First-principles data

Task: estimate the DFT-HSE06 result for Al3 Ca1 Ge2 Pd1 Sr2 (Amm2).
Answer: volume 22.2 A^3/atom

Q: What does DFT-r2SCAN give for titanium iridium platinum germanide (Ti4IrPt3Ge4) (P-43m)?
A: The volume is 17.5 A^3/atom.

Q: What does PET-OMAD-S (machine-learned potential) give for Zr2Cu3AgSi4 (C222)?
A: The volume is 14.7 A^3/atom.

Q: What does r2SCAN+rVV10 give for bismuth indium tin telluride (BiIn2SnTe4) (P2/m)?
A: The volume is 31.5 A^3/atom.

Task: estimate the DFT-r2SCAN result for intermetallic NbPd6Ag5 (Cmmm).
Answer: volume 16.0 A^3/atom

Q: What does r2SCAN+D3(BJ) give for S4 Se2 Ti3 (C2/m) (at 1 gigapascals)?
A: The volume is 19.5 A^3/atom.

Q: What does DFT-r2SCAN give for intermetallic Mn4Cu3Al (Immm) (at 3 gigapascals)?
A: The volume is 11.2 A^3/atom.

Q: What does AM05 give for calcium nickel gallium silicide (CaNi2GaSi) (I4mm)?
A: The volume is 15.6 A^3/atom.

Task: estimate the DFT-PBEsol result for Rh2CoRu5Ni4 (Cm) (remark: doubtful: it relaxed to a cell whose proportions differ from the given one's by over 8%).
Answer: volume 12.3 A^3/atom

Task: estimate the DFT-r2SCAN result for Ga1 Li1 O1 S1 (Pmc21).
Answer: volume 15.5 A^3/atom

Task: estimate the DFT-r2SCAN result for zinc gallium aluminum oxide (ZnGaAlO4) (P4322).
Answer: volume 9.9 A^3/atom

Task: estimate the r2SCAN+rVV10 result for Sr3O2I2 (C2/m).
Answer: volume 27.9 A^3/atom

Q: What does DFT-PBEsol give for As1 Au1 Si1 (R3m) (uniaxial strain ∥ [11-20]: -3%)?
A: The volume is 21.7 A^3/atom.

Q: What does MACE-MPA-0 (machine-learned potential) give for titanium tantalum aluminum carbide (Ti5TaAl2C4) (P-3m1)?
A: The volume is 12.8 A^3/atom.

Q: What does DFT-r2SCAN give for manganese ruthenium silicide (MnRu3Si4) (P1)?
A: The volume is 12.9 A^3/atom.

Q: What does DFT-r2SCAN give for yttrium silver indium oxide (YAg2InO4) (P-3m1)?
A: The volume is 15.7 A^3/atom.

In experiments on C1 O2 (Pa-3), the volume is 14.82 Å³/atom (150 K, diffraction).
Q: What does PET-OMAD-S (machine-learned potential) give for C1 O2 (C2221)?
A: The volume is 7.9 A^3/atom.

Task: estimate the DFT-r2SCAN result for CrTi2SiC4 (P3m1).
Answer: volume 11.9 A^3/atom

Experimentally, GaSe (P63/mmc) has a volume of 24.24 Å³/atom (diffraction).
Task: estimate the r2SCAN+rVV10 result for 2H β-GaSe.
Answer: volume 24.6 A^3/atom

Task: estimate the DFT-r2SCAN result for LiTa4O8 (Cm).
Answer: volume 11.9 A^3/atom

Q: What does DFT-r2SCAN give for K1 O6 Sr1 Tb1 W1 (F-43m)?
A: The volume is 14.3 A^3/atom.

Task: estimate the r2SCAN+rVV10 result for niobium germanide (Nb5Ge3) (P63/mcm).
Answer: volume 16.8 A^3/atom

Task: estimate the DFT-r2SCAN result for CsLiRe2O8 (P-3m1).
Answer: volume 19.1 A^3/atom

Task: estimate the r2SCAN+rVV10 result for B1 Ge1 O5 P1 (P212121).
Answer: volume 13.2 A^3/atom

Task: estimate the r2SCAN+rVV10 result for C16H20FNO2 (P1).
Answer: volume 8.4 A^3/atom

Experimentally, Ge1 Hf1 O4 (I41/a) at ambient pressure has a volume of 10.34 Å³/atom (diffraction).
Task: estimate the DFT-r2SCAN result for Ge1 Hf1 O4 (Cmmm) (at 10 gigapascals).
Answer: volume 10.5 A^3/atom

Task: estimate the MACE-MPA-0 (machine-learned potential) result for K2BiSbS2Te2 (P21/m) (2 + 2 superlattice).
Answer: volume 32.2 A^3/atom

Task: estimate the r2SCAN+rVV10 result for cesium zinc tin chloride (CsZnSnCl5) (C2/c).
Answer: volume 31.9 A^3/atom

Q: What does DFT-r2SCAN give for Al2 As1 B3 P4 (R3m) (-2% (0001) biaxial strain)?
A: The volume is 14.9 A^3/atom.

Task: estimate the optB88-vdW result for Pt1 S1 Se5 Sn2 (P3m1) (at 2 gigapascals).
Answer: volume 23.6 A^3/atom

Q: What does DFT-r2SCAN give for intermetallic CoPt2 (P-3m1)?
A: The volume is 14.2 A^3/atom.

Task: estimate the r2SCAN+rVV10 result for intermetallic LaRhZn (Pnma).
Answer: volume 20.3 A^3/atom